At the LAK level, hcp Mg [P63/mmc, hexagonal] (at 0.5 GPa) (remark: doubtful) shows a density of states within about 0.2 eV of the Fermi level of 0.312 states/eV per atom.
At the DFT-r2SCAN level, Ba3WB2O9 [P1] shows a bulk modulus of 57 GPa.
According to r²SCAN, of the electrons alone, at long wavelengths, TlAs4O6(N3) [P6/mmm] has a birefringence of 0.053 and a refractive index of 1.926.
According to r²SCANh, Ba2Hf3O8 [Cmmm, orthorhombic] has an energy of formation of -3.7 eV per atom.
At the DFT (LDA) level, In5Sn [R32, rhombohedral] shows a theoretical band gap of 0.0 eV.
At the VASP (PBEsol with hybrid band edges) level, a solid solution of 20 mol% MoSe2 in WSe2, Nb-doped at a level of 10^19.5 cm⁻³, grown under hydrogen (10^−4 bar, 1100 °C, anion share 0.75) and thermally annealed at 550 °C (remark: in holes, at the solubility limit) shows a log10 of the doping limit per cm³ of 20.83.
At the PBEsol with the coupling to phonons level, B2 ScZn shows a Sommerfeld coefficient γ of 5.83 mJ/(mol K²).
According to DFT-r2SCAN, NaMgAlF6 [P21, monoclinic] has a shear modulus of 43 GPa and a Young's modulus of 104 GPa.
According to r²SCAN+rVV10, Fe2TeO6 [P21, monoclinic] has a net moment of 0.0 μB per atom.
At the r²SCAN+U level, Cs2Al2U3O13 [R-3m, rhombohedral] shows a density of 5.94 g/cm³.
According to DFT (LDA), L12 YIn3 (-3% biaxial strain in the (001) plane) has a volume of 22 Å³ per atom. When unstrained YIn3 (Pm-3m) is measured, the volume is 24.33 Å³/atom (diffraction).
According to DFT-PBEsol, InAl2PAs2 [P3m1, trigonal] (-0.75% uniaxial strain along [1-100]) has a lattice constant a of 4.038 Å, a lattice constant c of 9.983 Å, a density of 4.098 g/cm³, a mean distance to the nearest neighbour of 2.442 Å, a shortest distance from P to its first shell of neighbours of 2.375 Å and a longest distance from P to its first shell of neighbours of 2.443 Å.